When the (10-10) surface of 4H-ZnS in P63mc (ending in ZnS over Zn2S2, from the bulk band edges) is calculated with HSE06, the surface electron affinity χ is 3.40 eV. Measurements on ZnS (zincblende, F-43m) find a surface electron affinity of 3.9 eV.
We ran r2SCAN on cubic Sr2CaIrO6 in Fm-3m and found that its occupation n_5d per Ir atom is 5.9, its band center ε_5d − E_VBM of occupied Ir states is -5.38 eV, its occupation n_2p per O atom is 5.1 and its band center ε_2p − E_VBM of occupied O states is -2.82 eV.
When orthorhombic Sn2GePb5 in Cmm2 (biaxially strained by +3% in the (001) plane, cell otherwise fixed) is calculated with MS-PBEl, the N(E) within ~0.2 eV of EF is 0.254 states/eV per atom.
We ran r2SCAN on orthorhombic MgAgSb in Pnma and found that its principal component of the electric field gradient at the magnesium site is -1.03 ×10²¹ V/m², its asymmetry parameter of the electric field gradient at Mg is 0.29, its magnitude of CQ(Mg) is 4.96 MHz, its highest nuclear quadrupole resonance frequency of magnesium is 1.46 MHz, its principal component of the electric field gradient at the silver site is 0.98 ×10²¹ V/m² and its asymmetry parameter of the electric field gradient at Ag is 0.91.
We ran r²SCAN+rVV10 on monoclinic Pd2AuF6 in C2/m (remark: without LO-TO splitting) and found that its highest phonon wavenumber at q = 0 (without LO–TO splitting) is 539 cm^-1.
We ran r2SCAN on tetragonal Lu2Si2O7 in P4_12_12 and found that its total magnetic moment per atom is 0.00 μB per atom.
When orthorhombic AgInSeS in I2_12_12_1 is calculated with r²SCAN+rVV10, the mean atomic volume is 25.8 A^3/atom.
When Mn3FeAl11 in P1 (double counting: fixed, bands: r2scan, kelvin: 600) is calculated with r²SCAN+DMFT at 600 K with a fixed double counting, paramagnetic, the charge gap of the paramagnetic DMFT solution is 0.0 eV, the DMFT persistent local moment is 1.36 μB and the maximum DMFT instantaneous local moment √⟨m_z²⟩ is 2.24 μB.
We ran r2SCAN on orthorhombic Ca2LaRh in Pnma and found that its spectral width of the hyperbolic regime is 0.00 eV and its ⟨ε2^inter⟩ (800–2500 nm) is 34.
When C on O's site next to Nb on Hf's site in monoclinic HfO2 in P21/c is calculated with HSE06 (remark: C_O–Nb_Hf(+5) may not be converged), the defect magnetic moment μ in the q = +5 state is 0 μB.
We ran r²SCAN + spin-orbit coupling on electrons in orthorhombic BaSnSi2O6 in Cmcm and found that its thermoelectric power (TEP) at 300 K with doping of 1e+18 per cubic centimetre is -532 uV/K, its thermoelectric power (TEP) at 300 K with doping of 1e+19 per cubic centimetre is -335 uV/K, its thermoelectric power (TEP) at 300 K with doping of 1e+20 per cubic centimetre is -152 uV/K and its thermoelectric power (TEP) at 300 K with doping of 1e+21 per cubic centimetre is -44 uV/K.
When Zn2SeTe in P3m1 is calculated with MACE-MPA-0+D3(BJ) (machine-learned potential), the elastic constant C44 is 15.99 GPa, the Poisson's ratio νH in the Hill approximation is 0.335, the isotropic aggregate VP is 3.856 km/s, the speed of sound (shear waves, polycrystal) is 1.923 km/s and the Debye temperature (elastic) is 218.0 K.
We ran HSE06 on Sn substituting for Si in a-Si42.86N57.14 (mean across sites) (remark: this method missed its lab check in oxides; a learned potential made the glass) and found that its vertical transition level (-1 → 0) relative to the valence band maximum is 1.35 eV, its vertical charge transition level below the CBM, charge -1 to 0 is 2.87 eV, its vertical transition level (-1 → -2) relative to the valence band maximum is 3.59 eV, its vertical charge transition level below the CBM, charge -1 to -2 is 0.63 eV, its vertical transition level (-2 → -1) relative to the valence band maximum is 1.12 eV and its vertical charge transition level below the CBM, charge -2 to -1 is 3.05 eV.
When orthorhombic Ba3PtS2 in Immm is calculated with r²SCAN+rVV10, the specific heat cv at 298 K is 0.216 J/(g K).
When hexagonal HgP2 in P6_3/mmc is calculated with r²SCAN+rVV10, the formation energy relative to the convex hull is 38 meV/atom, the energy of cohesion is 2.57 eV/atom, the mass per unit volume is 6.46 g cm⁻³ and the formation energy with SOC is 0.054 eV/atom.
When tetragonal AgScTe2 in P-4m2 is calculated with HSE06, the calculated bandgap is 2.03 eV.
When orthorhombic Ti3Pt5(010) in Ibam (top layer a half-occupied layer of Pt, then a half-occupied layer of Pt and Ti) is calculated with r2SCAN, the Pt surface-atom displacement along the outward normal, referenced to the slab center is -0.20 angstrom.
We ran r²SCAN+rVV10 with HSE06 band edges on the Co(111) (Fm-3m)/SrAgP(0001) (P6_3/mmc) interface (remark: this method failed a lab check: a barrier's change between two metals on one substrate) and found that its electron Schottky barrier is 0.85 eV and its hole Schottky barrier is 0.09 eV.
We ran r2SCAN on monoclinic Na2NiIO6 in C2/m and found that its occupation n_3d per Ni atom is 8.0, its occupied Ni 3d band centre relative to EF is -2.45 eV, its occupation n_5p per I atom is 1.4, its occupied I 5p band centre relative to EF is -6.60 eV, its occupation n_2p per O atom is 5.0 and its occupied O 2p band centre relative to EF is -2.58 eV.
When BeSe(110) (F-43m) on Rb2PtC2(10-10) (P-3m1) is calculated with r²SCAN+rVV10, the work of separation per unit area is 0.22 J m⁻², the shortest distance across the interface is 3.50 angstrom and the interface dipole potential step ΔV is 1.15 eV.
When rhombohedral BaPb2Ti2O7 in R32 is calculated with r2SCAN, the principal component of the electric field gradient at the barium site is -3.92 ×10²¹ V/m², the asymmetry parameter of the electric field gradient at Ba is 0.00, the magnitude of CQ(Ba) is 22.3 MHz, the highest nuclear quadrupole resonance frequency of barium is 11.2 MHz, the principal component of the electric field gradient at the lead site is -29.7 ×10²¹ V/m² and the asymmetry parameter of the electric field gradient at Pb is 0.00.
When monoclinic AgCuF5 in C2/m is calculated with r²SCAN+U+rVV10, the average Bader volume per Ag atom is 16.8 Å3, the average Bader volume per Cu atom is 7.1 Å3 and the average Bader volume per F atom is 14.1 Å3.
When orthorhombic Fe5NiPt2 in Pbam is calculated with r2SCAN, the principal component of the electric field gradient at the nickel site is -1.69 ×10²¹ V/m², the magnitude of CQ(Ni) is 6.64 MHz and the highest nuclear quadrupole resonance frequency of nickel is 3.32 MHz.
When chalcopyrite CuGaS2 (temperature: 300) is calculated with Boltzmann equation in r²SCAN+rVV10, the average κL at 300 K (BTE, r2SCAN) is 12.48 W/m·K, the 300 K lattice thermal conductivity (LTC) in the lowest-κ direction from r2SCAN Boltzmann transport calculations is 11.97 W/m·K, the r2SCAN Boltzmann-transport lattice thermal conductivity anisotropy (highest/lowest direction) at 300 K is 1.13, the average phonon linewidth-to-frequency ratio at 300 K from the Boltzmann transport equation with r2SCAN is 2.24 % and the relative coherence contribution to the lattice thermal conductivity at 300 K (BTE, r2SCAN) is 1.34 %. Experimentally, it has a thermal conductivity of 9.3 W/(m K) (295 K).